1. Y6Ga2CN (P4/mmm), 1 + 1 superlattice: PBEsol formation enthalpy -0.81 eV atom⁻¹
2. orthorhombic La3Y13 (Amm2, orthorhombic): r²SCAN formation enthalpy 0.03 eV atom⁻¹
3. tetragonal Zr4Ag3 (100) surface (I4/mmm, tetragonal), thickness t = 8.4 Å: HSE06 calculated band gap 0.00 eV
4. tetragonal BaRuSi (P4/nmm, tetragonal): r²SCAN total magnetic moment per atom 0.00 μ_B/atom
5. rhombohedral TiAlBr6 (R-3, rhombohedral): r²SCAN DOS spin polarization near E_F 100 %, largest local spin magnetic moment μ_spin 0.930 Bohr magnetons
6. BaSbO3 (R-3): PBEsol lowest ω_opt(Γ) (< 0 if imaginary) 12.11 cm-1
7. CaHfBi2 (R-3m): r²SCAN+rVV10 bare Drude plasma energy 2.51 eV, lowest of the three principal unscreened plasma energies 2.04 eV, lowest plasmon frequency 14.21 eV, solar absorptance α_s (opaque) 56 %, daylight transmission at 10 nm thickness 44 %, spectral width of the indefinite-permittivity range 0.00 eV
8. YbCd2 (P63/mmc): r²SCAN vibrational free energy at 50 K 14 meV atom⁻¹, vibrational free energy at 100 K 5 meV atom⁻¹, vibrational free energy at 200 K -29 meV atom⁻¹, vibrational free energy at 298 K -75 meV atom⁻¹, vibrational free energy at 600 K -260 meV atom⁻¹, vibrational free energy at 1000 K -565 meV atom⁻¹
9. tetragonal Cu2GeO4 (P4_2/mcm, tetragonal): r²SCAN+U maximum local magnetic moment 0.67 Bohr magnetons, saturation magnetization 0.00 T, energy by which FM order is favored over the best competing order -12 meV per magnetic atom [expt.: Cu2GeO4 (I41/amd): ordered moment = 0.89 μB (for Cu, roughly, at 2 K, by neutron diffraction, on a powder)]
10. trigonal AlGaN2 (P-3m1, trigonal): M05 calculated band gap 3.90 eV
11. ReNCl4 (I4), holes: HSE06 with spin–orbit coupling Seebeck coefficient S at T = 300 K and doping concentration 1e+18 cm⁻³ 707 μV/K, Seebeck coefficient S at T = 300 K and doping concentration 1e+19 cm⁻³ 510 μV/K, Seebeck coefficient S at T = 300 K and doping concentration 1e+20 cm⁻³ 318 μV/K, Seebeck coefficient S at T = 300 K and doping concentration 1e+21 cm⁻³ 162 μV/K
12. tetragonal LaRh2SnP (P4/nmm, tetragonal): r²SCAN interband contribution to ε_2 at 3 eV 11, interband contribution to ε_2 at 5 eV 9.6